Simulation summary

tetragonal GaCu4Ni4 (No. 139) by r²SCAN -> shear modulus μ 74.4 GPa, Young modulus 196 GPa, transverse contraction ratio 0.32, calculated density 9.23 g/cm^3, hydrostatic bulk modulus 180 GPa, elastic anisotropy (universal index) 1.3
hexagonal VScC2 (No. 194) by r²SCAN -> shear modulus μ 151 GPa, Young modulus 367 GPa, transverse contraction ratio 0.21, calculated density 4.70 g/cm^3, hydrostatic bulk modulus 214 GPa, elastic anisotropy (universal index) 0.05
Pd6Au3H (Pmmn) by r²SCAN -> shear modulus μ 31 GPa, Young modulus 87 GPa
cubic InZnCaSr (No. 216) by r²SCAN -> shear modulus μ 19.2 GPa, Young modulus 48.2 GPa, transverse contraction ratio 0.26, calculated density 4.39 g/cm^3, hydrostatic bulk modulus 33.4 GPa, elastic anisotropy (universal index) 1.7
hexagonal AlCo3Hf2 (No. 194) by r²SCAN -> shear modulus μ 74.0 GPa, Young modulus 192 GPa, transverse contraction ratio 0.30, calculated density 11.2 g/cm^3, hydrostatic bulk modulus 156 GPa
tetragonal Zn5Cu4Ta (No. 123) by r²SCAN -> shear modulus μ 61.0 GPa, Young modulus 160 GPa, transverse contraction ratio 0.31, calculated density 9.67 g/cm^3, hydrostatic bulk modulus 143 GPa, elastic anisotropy (universal index) 2.1
rhombohedral Sb2Se2S (No. 166) by r2SCAN+rVV10 -> shear modulus μ 23 GPa, Young modulus 56 GPa
tetragonal Ag5CaF8 (No. 82) by r²SCAN -> shear modulus μ 8.8 GPa, Young modulus 25.2 GPa, transverse contraction ratio 0.43, calculated density 6.42 g/cm^3, hydrostatic bulk modulus 56.7 GPa, elastic anisotropy (universal index) 26
WSe6ICl6 (P-1) by r2SCAN+U+rVV10 -> shear modulus μ 7.8 GPa, Young modulus 20.3 GPa, transverse contraction ratio 0.30, calculated density 4.26 g/cm^3, hydrostatic bulk modulus 16.5 GPa, elastic anisotropy (universal index) 0.74
Nb2Hg2O7 pyrochlore by r²SCAN -> shear modulus μ 75 GPa, Young modulus 195 GPa
rhombohedral Al3Sc (No. 166) by r²SCAN -> shear modulus μ 68.5 GPa, Young modulus 164 GPa, transverse contraction ratio 0.20, calculated density 3.05 g/cm^3, hydrostatic bulk modulus 90.9 GPa, elastic anisotropy (universal index) 0.15; vs measured: Al3Sc (L12 ordered cubic, Pm-3m): bulk modulus 91.5 GPa (298 K); Al3Sc (L1_2, Pm-3m): shear modulus 68 GPa (298 K), Young's modulus 166 GPa (298 K); Al3Sc (Pm-3m): Poisson's ratio 0.201, density 3.032 g/cm³ (X-ray density)
Li2HgSnSe4 (I-42m) by r²SCAN -> shear modulus μ 14 GPa, Young modulus 37 GPa